compound & space group & system & observed & functional & remark & result \\
\hline
caesium permanganate (CsMnO4) & Pnma, No. 62 & conduction electrons & - & r²SCAN+SOC & The electrons are so heavy that they may hop rather than move in bands, which the calculation assumes & highest power factor over relaxation time (300 K) 8.8 ×10¹⁰ W/(m K² s); highest power factor over relaxation time (600 K) 9.0 ×10¹⁰ W/(m K² s); highest power factor over relaxation time (900 K) 7.5 ×10¹⁰ W/(m K² s) \\
cubic VN(100) on top of hexagonal Mg(10-11) & - & - & - & r²SCAN+rVV10 & - & work of separation 1.46 J/m²; shortest distance across 2.12 Å; contact potential -0.154 eV \\
cubic aluminium nitride & F-43m, No. 216 & - & - & r²SCAN & - & mean Bader charge (Al) 2.48 e; mean Bader charge (N) -2.48 e \\
ZnPt2Ni & Pmmm, No. 47 & - & - & r²SCAN & - & states at the Fermi level 0.41 per eV per atom \\
blödite-type Na2Fe(SO4)2·4H2O & - & - & - & r²SCAN+U & - & field gradient Vzz (Na) -0.68 ×10²¹ V/m²; field gradient's asymmetry (Na) 0.34; quadrupole coupling size (Na) 1.72 MHz; highest NQR line (Na) 0.877 MHz; field gradient Vzz (Fe) 19.9 ×10²¹ V/m²; field gradient's asymmetry (Fe) 0.49 \\
SiBPN4 & R3, No. 146 & - & - & r²SCAN & - & shear modulus 94.6 GPa; Young's modulus 248 GPa; Poisson ratio 0.31; density 2.55 g/cm³; hydrostatic bulk modulus 221 GPa; universal anisotropy index 3.1 \\
silver cobalticyanide (Ag3Co(CN)6) & P-31m, No. 162 & - & bulk modulus = 6.5 GPa (295 K, high-pressure neutron powder diffraction) & r²SCAN & - & shear modulus 10.0 GPa; Young's modulus 26.6 GPa; Poisson ratio 0.32; density 3.14 g/cm³; hydrostatic bulk modulus 8.2 GPa; universal anisotropy index 20 \\
Al8Pd4Ba & I4/mmm, No. 139 & - & - & r²SCAN & - & mean Bader charge (Ba) 1.04 e; mean Bader charge (Pd) -1.94 e; mean Bader charge (Al) 0.84 e \\